Within r²SCAN, cubic MgMnRhPt (F-43m) is found to have an E_above_hull of 15 meV atom⁻¹, an E_coh of 4.67 eV/atom, a density of states at the Fermi level of 0.31 per eV per atom, a bare Sommerfeld coefficient of 2.96 mJ/(mol K²), a crystal density of 10.66 g cm⁻³ and a formation energy with SOC of -0.641 eV/atom.
Within r2SCAN+rVV10, harmonic, at constant volume, tetragonal TmScRh2Te2 (I-42d) is found to have a harmonic vibrational heat capacity at 298 K calculated with r2SCAN of 142.8 J/(mol K).
LaNbRu2 (P4/mmm) was studied in r²SCAN, where its E_above_hull equals 104 meV atom⁻¹, its E_coh equals 5.94 eV/atom, its density of states at the Fermi level equals 0.83 per eV per atom, its bare Sommerfeld coefficient equals 7.84 mJ/(mol K²) and its crystal density equals 9.59 g cm⁻³.
Within r²SCAN, orthorhombic BaAgIn2Ge (Imm2) is found to have an E_above_hull of 38 meV atom⁻¹, an E_coh of 3.14 eV/atom, a density of states at the Fermi level of 0.26 per eV per atom, a bare Sommerfeld coefficient of 3.05 mJ/(mol K²) and a crystal density of 6.91 g cm⁻³.
cubic Sr3Pd20Ge6 (Fm-3m) was studied in r²SCAN, where its E_above_hull equals 0.0 meV atom⁻¹, its E_coh equals 4.39 eV/atom, its density of states at the Fermi level equals 0.36 per eV per atom, its bare Sommerfeld coefficient equals 24.4 mJ/(mol K²) and its crystal density equals 9.51 g cm⁻³.
Pd3Co2In2 (C2/m) (+1.5% biaxial strain in the (100) plane) was studied in PBEsol+DMFT, where its coefficient of the T-linear term in the electronic heat capacity equals 69.118 mJ/(mol K²).
hexagonal DyZnGa (P63/mmc) was studied in r²SCAN, where its E_above_hull equals 29 meV atom⁻¹, its density of states at the Fermi level equals 0.38 per eV per atom, its bare Sommerfeld coefficient equals 2.73 mJ/(mol K²) and its crystal density equals 8.29 g cm⁻³.
orthorhombic MnPt5Cu4 (Pmma) was studied in r²SCAN, where its E_above_hull equals 51 meV atom⁻¹, its E_coh equals 4.98 eV/atom, its density of states at the Fermi level equals 0.50 per eV per atom, its bare Sommerfeld coefficient equals 11.8 mJ/(mol K²), its crystal density equals 15.57 g cm⁻³ and its formation energy with SOC equals -0.239 eV/atom.
Within r2SCAN+rVV10, monoclinic Na3Sc2PaTe6 (C2/m) is found to have an E_above_hull of 20 meV atom⁻¹, an E_coh of 4.09 eV/atom, a density of states at the Fermi level of 0.55 per eV per atom, a bare Sommerfeld coefficient of 15.6 mJ/(mol K²), a crystal density of 5.40 g cm⁻³ and a formation energy with SOC of -1.272 eV/atom.
Within r²SCAN, Zr4CuAu (P4/mmm) is found to have an E_above_hull of 17 meV atom⁻¹, an E_coh of 5.30 eV/atom, a density of states at the Fermi level of 0.58 per eV per atom, a bare Sommerfeld coefficient of 8.22 mJ/(mol K²), a crystal density of 8.55 g cm⁻³ and a formation energy with SOC of -0.298 eV/atom.
In the lab, SrO (B1, Fm-3m) shows a heat capacity of 45.4 J/(mol K) (298 K). In the lab, SrO (Fm-3m) shows a linear thermal expansion coefficient of 13.7 10⁻⁶/K and a Grüneisen parameter of 1.74. In the lab, SrO (cubic, Fm-3m) shows a linear thermal expansion coefficient of 13.5 10⁻⁶/K (293 to 923 K). In the lab, SrO (rock salt, Fm-3m) shows a linear thermal expansion coefficient of 13.72 10⁻⁶/K (293 to 593 K, X-ray diffraction). Within r²SCAN, hexagonal strontium oxide (SrO) (P63/mmc) is found to have a wavenumber of the lowest-lying optical phonon at the Brillouin zone centre (negative if imaginary) of 117.1 cm⁻¹, an isotropically averaged linear thermal expansion coefficient (TEC) at 300 K of 13.30 10⁻⁶/K, a linear thermal expansion coefficient perpendicular to the c axis at 300 K of 13.57 10⁻⁶/K, an α_c at 300 K of 12.77 10⁻⁶/K, an average Grüneisen parameter at 300 K of 1.634 and an isobaric heat capacity at 300 K of 45.36 J/(mol K).
As measured, CeAgAs2 (Pbcm) has a Sommerfeld coefficient of 50 mJ/(mol K²) (in the antiferromagnetic state, at a low temperature, from the heat capacity, on a single crystal). Within r²SCAN, CeAgAs2 (P4/nmm) is found to have an E_above_hull of 6 meV atom⁻¹, an E_coh of 4.05 eV/atom, a density of states at the Fermi level of 0.87 per eV per atom, a bare Sommerfeld coefficient of 8.20 mJ/(mol K²) and a crystal density of 7.62 g cm⁻³.
La6Rh2PtN (R3) was studied in r²SCAN, where its E_above_hull equals 96 meV atom⁻¹, its E_coh equals 5.34 eV/atom, its density of states at the Fermi level equals 0.80 per eV per atom, its bare Sommerfeld coefficient equals 18.8 mJ/(mol K²), its crystal density equals 7.36 g cm⁻³ and its formation energy with SOC equals -0.833 eV/atom.
Ni3Al4 with Ga on 10 of 32 Al sites was studied in r²SCAN, where its reaction volume change ΔV/V_0 (elements → compound) equals -8.86 %, its Δ_fH equals -0.586 eV/atom and its energy above the convex hull of competing phases equals 0.0040 eV/atom.
Within PBEsol+DMFT, monoclinic Nb3VAs4Te4 (C2) (pressure: 8 GPa) is found to have a coefficient of the T-linear term in the electronic heat capacity of 63.10 mJ/(mol K²).
HfZr2Al4C6 (R-3m) was studied in r²SCAN, where its E_above_hull equals 29 meV atom⁻¹, its E_coh equals 6.58 eV/atom, its density of states at the Fermi level equals 0.14 per eV per atom, its bare Sommerfeld coefficient equals 4.4 mJ/(mol K²), its crystal density equals 5.72 g cm⁻³ and its formation energy with SOC equals -0.593 eV/atom.
Within r²SCAN, rhombohedral Ba2Mg6ZnGa (R-3m) is found to have an E_above_hull of 71 meV atom⁻¹, an E_coh of 1.98 eV/atom, a density of states at the Fermi level of 0.36 per eV per atom, a bare Sommerfeld coefficient of 8.4 mJ/(mol K²) and a crystal density of 3.22 g cm⁻³.
Within PET-MAD, harmonic, on a structure that the potential relaxed and DFT didn't, monoclinic ZnSn2SiO5 (P21) is found to have a first phononic band gap edge ratio from a machine-learned interatomic potential (upper/lower, 1 when there is no gap) of 1.18, a zero-point energy from a machine-learned potential of 66.4 meV atom⁻¹ and a vibrational contribution to the entropy at T = 298 K (ML potential) of 210.6 J/(mol K).
tetragonal VGaCo2 (P4/mmm) was studied in PBEsol+DMFT, where its coefficient of the T-linear term in the electronic heat capacity equals 29.080 mJ/(mol K²).
LiAgPtSn (F-43m) was studied in GGA-PBEsol, where its wavenumber of the lowest-lying optical phonon at the Brillouin zone centre (negative if imaginary) equals 126.7 cm⁻¹, its isotropically averaged linear thermal expansion coefficient (TEC) at 300 K equals 15.09 10⁻⁶/K, its average Grüneisen parameter at 300 K equals 2.183, its isobaric heat capacity at 300 K equals 97.00 J/(mol K) and its entropy at 298.15 K equals 160.36 J/(mol K).
Within r²SCAN, monoclinic Cu3SeCl2 (Cc) is found to have an E_above_hull of 50 meV atom⁻¹, an E_coh of 3.24 eV/atom, a density of states at the Fermi level of 0.61 per eV per atom, a bare Sommerfeld coefficient of 8.64 mJ/(mol K²) and a crystal density of 4.72 g cm⁻³.
orthorhombic Mg2Ni4As3P (Amm2) was studied in PBEsol+DMFT, where its coefficient of the T-linear term in the electronic heat capacity equals 10.97 mJ/(mol K²).
Nb4GeB2As (P-6m2) was studied in r²SCAN, where its E_above_hull equals 63 meV atom⁻¹, its E_coh equals 6.29 eV/atom, its density of states at the Fermi level equals 0.38 per eV per atom, its bare Sommerfeld coefficient equals 7.20 mJ/(mol K²) and its crystal density equals 7.53 g cm⁻³.
YNiZn2 (Cmcm) was studied in r²SCAN, where its E_above_hull equals 36 meV atom⁻¹, its E_coh equals 3.32 eV/atom, its density of states at the Fermi level equals 0.58 per eV per atom, its bare Sommerfeld coefficient equals 5.44 mJ/(mol K²) and its crystal density equals 6.63 g cm⁻³.